r2SCAN0 gives rock salt AgBr an ε(0) of 12.3. In experiments on it, the static permittivity is 12.5 (295 K). r2SCAN predicts that ScRh<sub>6</sub>Ge<sub>4</sub> [#187] has an occupation n_3d per Sc atom of 1.7, a normalized first moment of the occupied Sc 3d projected density of states about E<sub>F</sub> of -2.32 eV, an occupation n_4d per Rh atom of 8.4, a normalized first moment of the occupied Rh 4d projected density of states about E<sub>F</sub> of -2.71 eV, an occupation n_4s per Ge atom of 1.4 and a normalized first moment of the occupied Ge 4s projected density of states about E<sub>F</sub> of -9.52 eV. r2SCAN+rVV10 predicts that C<sub>6</sub>H<sub>7</sub>ClCoN<sub>2</sub>O<sub>3</sub> [#14] has a convex hull distance ΔE<sub>hull</sub> of 227 meV atom⁻¹, a cohesive energy (E<sub>coh</sub>) of 4.78 eV per atom and a ρ<sub>calc</sub> of 2.06 g/cm³. PBEsol gives BaS [#194] a G<sub>Hill</sub> of 23.06 GPa, a Young's modulus E in the Hill approximation of 59.07 GPa, a C<sub>11</sub> of 67.22 GPa, a C<sub>12</sub> of 34.18 GPa and a C<sub>13</sub> of 25.84 GPa. HSE06+SOC predicts that the ZnSSe (Se fraction 0.5625)/GaPSb (Sb fraction 0.0625) heterojunction, coherently strained to (110)-oriented GaP<sub>0.9375</sub>Sb<sub>0.0625</sub> (remark: this method failed a lab check: barrier for electrons) has a conduction-band edge of GaP<sub>0.9375</sub>Sb<sub>0.0625</sub> above that of ZnS<sub>0.4375</sub>Se<sub>0.5625</sub> of 0.104 eV. r2SCAN predicts that the (10-11) facet of TiTaGeC [#186] (Ge-terminated, with Ta and C beneath) has an electron work function of 3.99 eV. r2SCAN gives NiAs-type PtPb a shear modulus G of 33.8 GPa, a Young's modulus of 91.7 GPa, a Poisson's ratio σ of 0.36, a ρ<sub>calc</sub> of 15 g/cm³, a bulk modulus (K) of 106 GPa and an A^U of 0.93. r2SCAN predicts that TiAl3-type TaPd<sub>3</sub> has a magnetic moment of 0.00 μB/atom. r2SCAN predicts that the (110) surface of Ta2Ru [I4/mmm] has an E<sub>surf</sub> of 2.71 J/m2. r2SCAN predicts that LaNi [#63] has an atomic volume of 22.7 Å³/atom. r2SCAN predicts that Ti2FePt9 [P4/mmm] has a Ti-site V<sub>zz</sub> of -0.08 ×10²¹ V/m², an electric field gradient asymmetry η at the titanium nucleus of 0.22, a magnitude of the Ti quadrupole coupling constant of 0.482 MHz, a highest-frequency Ti NQR line of 0.103 MHz, a Fe-site V<sub>zz</sub> of 0.72 ×10²¹ V/m² and an electric field gradient asymmetry η at the iron nucleus of 0.85. r2SCAN+rVV10 with HSE06 band edges gives the antimony vacancy (V<sub>Sb</sub>) in ordered Ga<sub>0.5</sub>Al<sub>0.5</sub>Sb [#122] (in the growth that favours it most) an E<sub>form</sub> (E<sub>F</sub> at midgap) of 2.83 eV. r2SCAN+U+rVV10 predicts that TlFeBr<sub>3</sub> [#62] has an E<sub>form</sub> of -0.91 eV per atom. r2SCAN predicts that BaSr<sub>2</sub>Al [#99] has a NN Sr–Al separation of 3.42 Å, a NN Ba–Al separation of 3.59 Å and a nearest-neighbour spacing d(Sr–Sr) of 4.08 Å. r2SCAN+rVV10 predicts that ErPbH [#129] has a ρ<sub>calc</sub> of 11.11 g/cm³, an energy relative to the most stable decomposition products of 130 meV atom⁻¹ and a N(E<sub>F</sub>) of 0.39 per eV per atom. r2SCAN predicts that Sr<sub>6</sub>Pt<sub>2</sub>Ag [#162] has a volume-normalized absorption cross section of a small nanosphere in water (400–700 nm) of 47 μm²/μm³ and a volume-normalized absorption cross section of a small nanosphere in water (700–1350 nm) of 7.3 μm²/μm³. r2SCAN gives AgSnAsS4 [Imma] a conduction-band density-of-states effective mass of 0.35 m_e, an effective conduction band density of states (300 K) of 5.2e+18 cm^-3, an energy separation between the two lowest conduction bands of 0.16 eV, an effective hole mass of 1.4 m_e, a m*<sub>DOS</sub>,h of 4.7 m_e and an effective density of states in the valence band at 300 K of 2.6e+20 cm^-3. r2SCAN+U predicts that MnAsO<sub>4</sub> [#14] (at 600 K) has a median phonon MFP for thermal transport of 4.0 nm, a median phonon group velocity (heat-carrying modes) of 2.5 km/s and a κ-weighted median phonon relaxation time of 1.6 ps. HSE06 predicts that CsAgI2 [Cmcm] has a calculated direct band gap of 3.57 eV. r2SCAN+SOC predicts that electrons in spinel CdIn2O4 [Fd-3m] has a peak τ-scaled power factor σS²/τ at 300 K of 1.8 ×10¹⁰ W/(m K² s), a peak τ-scaled power factor σS²/τ at 600 K of 5.0 ×10¹⁰ W/(m K² s) and a peak τ-scaled power factor σS²/τ at 900 K of 9.1 ×10¹⁰ W/(m K² s). LDA predicts that a slab model of the (11-20) surface of KZnP (about 8 Å thick, with Cs for the outermost K) has an ionization potential of 3.17 eV. r2SCAN gives Hf2IrPt5 [Pbam] a CIELAB lightness L* of 76, an a* (CIELAB colour) of 4, a b* coordinate in CIELAB colour space of -4 and a C* (CIELAB color) of 6. r2SCAN+SOC predicts that conduction electrons in CsBrO<sub>3</sub> [#160] has a 600 K Seebeck coefficient when doped to 1e+18 carriers per cubic centimeter of -614 uV/K, a 600 K Seebeck coefficient when doped to 1e+19 carriers per cubic centimeter of -417 uV/K, a 600 K Seebeck coefficient when doped to 1e+20 carriers per cubic centimeter of -233 uV/K and a 600 K Seebeck coefficient when doped to 1e+21 carriers per cubic centimeter of -107 uV/K. r2SCAN with HSE06 band edges predicts that molybdenum replacing arsenic (Mo<sub>As</sub>) in Li<sub>4</sub>InAsO<sub>6</sub> [#5] (in the growth that favours it most) (remark: further charges may be stable) has a formation energy in the +1 charge state with the Fermi level at the valence band maximum of -2.68 eV, a formation energy in the 0 charge state with the Fermi level at the valence band maximum of 0.22 eV and a formation energy in the -1 charge state with the Fermi level at the valence band maximum of 3.85 eV.